Computed values

LaRb2CsI6 (space group R3) was studied in PET-MAD-S 1.6+D3(BJ) (machine-learned potential), where its lowest zone-centre optic mode frequency (negative when imaginary) equals 24.39 1/cm.
Within r2SCAN+rVV10, amorphous Si–B–Al–O (18.2 at.% Si, 16.4 at.% B, 1.8 at.% Al and 63.6 at.% O) (remark: a learned potential made the glass; the cells have voids; this method failed its lab check; its conductivities tend to be low) is found to have a diffuson thermal conductivity (Allen-Feldman) at 300 K of 0.766 W m-1 K-1 and a thermal diffusivity κ/(ρc) at 300 K of 0.459 mm²/s.
Within HSE06 hybrid DFT, a neutral Ga-on-As antisite (site 1 of 3) in Ga5Al3P5As3 (space group Pm) (32-atom cell) (remark: doubtful) is found to have a cell spin magnetic moment of 0.000 μB.
Within r2SCAN+rVV10, Fe2HgS2 (space group I4/mmm) is found to have a splitting between the top valence band and the next same-spin band of 0.51 eV.
The neutral magnesium vacancy (VMg) (12-fold site) in RhZrMg2 (space group P4mm) (cell size N_atoms = 32) was studied in DFT (PBEsol), where its mean density of states in a window of roughly ±0.4 eV centred on E_F equals 0.716 states/eV per atom.
Within r2SCAN+rVV10, Al2AgSbSe2 (space group I-4m2) is found to have a K_0 of 59 GPa.
Within r2SCAN meta-GGA, RuMo2V3 (space group Cmmm) is found to have a shear modulus μ of 103 GPa, a modulus of elasticity in tension of 272 GPa, a ν of 0.32, a density of 8.84 g/cm3, a modulus of hydrostatic compression of 251 GPa and a Ranganathan–Ostoja-Starzewski anisotropy index of 0.51.
Within r2SCAN meta-GGA, SrAl3B4O12 (space group R32) is found to have a dE_g/dP of -2.5 meV/GPa, a calculated bandgap volume deformation potential α_V of 0.42 eV, a calculated direct-gap volume deformation potential a_V of 0.46 eV, a logarithmic volume derivative of the magnetic moment of 0.15 and a modulus of hydrostatic compression of 167 GPa.
Al3PdNi2Hf3 (space group P-62m) was studied in r2SCAN meta-GGA, where its interband ε_2 at 0.5 eV equals 9.7, its interband ε_2 at 0.75 eV equals 38, its interband ε_2 at 1 eV equals 30, its interband ε_2 at 1.25 eV equals 25, its interband ε_2 at 1.5 eV equals 27 and its interband ε_2 at 2 eV equals 31.
(NO)(B2F7) (space group P1) was studied in r2SCAN+rVV10, where its K_0 equals 17 GPa.
Cs6UO6 (space group R-3) was studied in r2SCAN+rVV10, where its V_zz at the O nucleus equals 1.49 ×10²¹ V/m², its quadrupole asymmetry parameter for oxygen equals 0.08, its O quadrupolar coupling magnitude equals 0.921 MHz and its max. NQR freq. (O) equals 0.276 MHz.
Within r2SCAN with HSE06 band edges, antisite sulfur on the antimony sublattice (SSb) in RhSbS3 (space group Pnma) is found to have a (1+/1−) defect level above the top of the valence band of 0.26 eV and a (1+/1−) defect level below the bottom of the conduction band of 0.99 eV.
Within r2SCAN meta-GGA, Pt5Co24 (space group I-43m) is found to have a modulus of the Co atomic spin moment with SO coupling of 1.99 μB, a modulus of the Pt atomic spin moment with SO coupling of 0.30 μB and a total spin magnetization with SOC of 46.12 μB per formula unit.
Fe6MnV (space group Pm-3) was studied in r2SCAN meta-GGA, where its net magnetic moment μ equals 1.40 μ_B/atom.
Within r2SCAN+rVV10 and r2SCAN, IO2F (space group P2_12_12_1) is found to have a peak center of the strongest Raman line of 773 1/cm, an integrated intensity of the strongest Raman line as a percentage of the total of 29, a Raman scattering efficiency of the most intense mode of 1500 ×10⁻⁹ per cm per sr, a total Raman scattering efficiency of 5200 ×10⁻⁹ per cm per sr and an isotropic average of the electronic dielectric tensor of 4.11.
Ta2HfP (space group Cmcm) was studied in Eliashberg theory (on r2SCAN's linear response, with PBEsol's spin-orbit correction), where its Sommerfeld coefficient γ (r2SCAN, SOC-corrected where applicable) equals 4.81 mJ/(mol K²), its anisotropic Eliashberg Tc with the r2SCAN functional (incl. SOC correction, if any) equals 0.0 K, its λ equals 0.28, its superconducting transition temperature from isotropic Eliashberg theory equals 0.0 K, its r2SCAN λ⟨ω²⟩ with spin-orbit correction where applied equals 118 meV² and its logarithmic moment ω_log of the Eliashberg spectral function at the r2SCAN level, after any spin-orbit correction equals 16.5 meV.
the GaAs (001)–HfSi interface was studied in r2SCAN with HSE06 band edges (remark: this method failed a lab check: a barrier's change between two contacts on one III–V crystal; this method failed a lab check: a barrier's change between two nitrides or other such compounds on Si or Ge), where its Schottky barrier Φ_n equals 0.57 eV and its Schottky barrier Φ_p equals 0.66 eV.
Ag2PtMg8 (space group C2/m) was studied in r2SCAN meta-GGA, where its E_f equals -0.28 eV per atom.
HgAg2SiSe3Te (space group Cm) (biaxially strained by +1.5% in the (001) plane) was studied in DFT (PBEsol), where its cell volume per atom equals 26.5 Å³/atom.
Within r2SCAN meta-GGA, ordered PbHf0.8Zr0.2O3 (space group R3m) is found to have a static dielectric constant κ of 43.7.
Measurements on AlAgTe2 (I-42d) find a volume of 29.31 Å³/atom (diffraction). AlAgTe2 (space group I-42d) was studied in DFT (PBEsol), where its cell volume per atom equals 29.8 Å³/atom.
Within r2SCAN meta-GGA, ZnPt7 (space group Fm-3m) is found to have a N(E_F) with SOC of 1.06 per eV per atom and a cohesive energy E_c including the spin-orbit interaction of 4.89 eV per atom.
CdAg2GeS4 (space group Pna2_1) was studied in r2SCAN meta-GGA, where its mean static relative permittivity ε_s equals 9.3, its mean energy ⟨ħω⟩ of the polar phonon modes equals 30 meV and its mean energy of the phonon modes ⟨E_ph⟩ equals 22 meV.
Within HSE06 with spin–orbit coupling, AlSb/In0.3125Ga0.6875Sb on In0.3125Ga0.6875Sb(001) is found to have a conduction-band offset (second layer minus the first layer) of -0.694 eV, a valence-band offset (first layer minus the second layer) of -0.431 eV, a calculated bandgap of the first layer of 1.408 eV and a calculated bandgap of the second layer of 0.282 eV.